[DFT-r2SCAN] Nb₂AuC [P6₃/mmc, hexagonal]: E_f = -0.5 eV per atom
[PET-OMAD-S (machine-learned potential)] Cu₃Sc₃SiSe₈ [P4̄, tetragonal]: lowest zone-center optical phonon frequency (negative if imaginary) = 39.42 cm-1
[DFT-r2SCAN] DyAsO4 [I41/amd] (remark: without LO-TO splitting): highest Γ-point phonon frequency = 890 cm-1; vs lab value: highest zone-centre phonon = 893 cm⁻¹ (polarised Raman)
[PET-MAD-S 1.6 (machine-learned potential)] Cs2PbBr4 [C2/m]: lowest zone-center optical phonon frequency (negative if imaginary) = 36.23 cm-1